Calculated properties

HSE06 predicts that cubic GdPdBi (F-43m, #216) has a formation energy from the elements of -1.1 eV per atom.

r2SCAN with spin–orbit coupling gives triclinic C17H13FO4S (P-1, #2) a spin-orbit-induced spin splitting in the valence band of 0.00 meV, a valence-band spin-splitting constant of 0.00 eV Å, a conduction-band spin splitting of 0.00 meV and a k-linear conduction-band spin-splitting coefficient of 0.00 eV Å.

r2SCAN predicts that type-I clathrate Ba4Cu3Si20 has a net magnetic moment μ of 0.0 Bohr magnetons per atom.

HSE06 with spin–orbit coupling predicts that holes in monoclinic Zr(H2PO4)(PO4)·2H2O (P2_1, #4) (remark: The holes are so heavy that they may hop rather than move in bands, which the calculation assumes) has a highest power factor normalised by the relaxation time at 300 K of 8.8 ×10¹⁰ W/(m K² s), a highest power factor normalised by the relaxation time at 600 K of 18 ×10¹⁰ W/(m K² s) and a highest power factor normalised by the relaxation time at 900 K of 21 ×10¹⁰ W/(m K² s).

HSE06 gives monoclinic ZnV2O6 (zinc metavanadate) (C2, #5) (+3.6% shear strain between [010] and [001]) a calculated lowest direct band-gap energy E_dir of 4.164 eV. Experimentally, unstrained ZnV2O6 (C2/m) has a smallest direct gap of 2.6 eV (powder, diffuse reflectance).

HSE06 predicts that orthorhombic Rb2CuClF3 (Aea2, #41) has a maximum absolute local magnetic moment on Cu (atomic-sphere integration) of 0.78 μB.

r2SCAN gives monoclinic Na2La2TaV3O12 (C2, #5) a ρ of 6.12 g/cc, an energy above the convex hull of competing phases of 31 meV atom⁻¹ and an atomization energy per atom of 6.29 eV per atom.

r2SCAN+rVV10 predicts that amorphous Ge40Sb14Te46 (remark: a learned potential made the glass) has a mass density of 5.60 g/cc.